First-principles data

Calculations on trigonal barium silicide (P-3m1, #164) (at 0.5 GPa) with HSE06 yield a V/N of 25.0 Å³/atom. In the lab, BaSi2 (P-3m1) at ambient pressure shows a volume of 25.20 Å³/atom (diffraction).
With r2SCAN+U, we obtain for Rb2WClF6 (P1, #1) a V/N of 22.2 Å³/atom.
With PET-OMAD-S (machine-learned potential), we obtain for Nb2BSb (P63/mmc, #194) a V/N of 16.1 Å³/atom.
Calculations on Be15Sn16CP32 (P-4, #81) with r²SCAN yield a V/N of 19.7 Å³/atom.
Calculations on AgInZrS4 (Imma) with r²SCAN yield a V/N of 22.7 Å³/atom.
Calculations on BaNi4Au8 (I4/mmm) with r²SCAN yield a V/N of 17.1 Å³/atom.
Calculations on Ge2SiH2SeCl2 (P21/c) with r2SCAN+rVV10 yield a V/N of 23.1 Å³/atom.
With PBEsol, we obtain for Au2HgSiS2Se2 (Fmm2) a V/N of 23.2 Å³/atom.
With TM, we obtain for CaAg2Ge2 (I4/mmm) (+1.5% biaxial strain in the (001) plane) (remark: doubtful: the cell isn't fully relaxed) a V/N of 20.1 Å³/atom. When unstrained CaAg2Ge2 (I4/mmm) is measured, the volume is 20.49 Å³/atom (diffraction).
Calculations on BaSr2As (R-3m, #166) with r2SCAN+rVV10 yield a V/N of 49.8 Å³/atom.
With r²SCAN, we obtain for Pd3Ge (I4/mcm, #140) a V/N of 14.9 Å³/atom.
Calculations on BaTl2O (P4/nmm, #129) with r²SCAN yield a V/N of 25.9 Å³/atom.
With HISS, we obtain for Au2CdSnS3Se (Cm, #8) a V/N of 25.2 Å³/atom.
Calculations on Fe3B (I-42m) (-3.6% biaxial strain in the (100) plane) with PET-OMat-S (machine-learned potential) yield a V/N of 9.2 Å³/atom.
Calculations on RbLiTlSb (R3m) with r2SCAN-L yield a V/N of 34.1 Å³/atom.
With PET-OMat-S (machine-learned potential), we obtain for Sr3SnGe5P6 (Cm, #8) a V/N of 23.5 Å³/atom.
With r2SCAN+rVV10, we obtain for Ba2O (P-3m1, #164) a V/N of 32.0 Å³/atom.
With r2SCAN+rVV10, we obtain for NiBi3Te (P21/m) a V/N of 28.1 Å³/atom.
With PBEsol, we obtain for Ga3B2Bi5 (I-4m2, #119) a V/N of 26.9 Å³/atom.
With r²SCAN, we obtain for Ca3Cu8Ag (R3m) a V/N of 16.0 Å³/atom.
With MACE-MPA-0 (machine-learned potential), we obtain for CaOsRuO6 (P312, #149) a V/N of 13.3 Å³/atom.
With r²SCAN, we obtain for TiMoCo6 (P4/mmm, #123) a V/N of 11.2 Å³/atom.
Calculations on SrNiIr (Imma) with r²SCAN yield a V/N of 17.8 Å³/atom.
Calculations on FeRh2 (P-3m1, #164) with r²SCAN yield a V/N of 13.4 Å³/atom.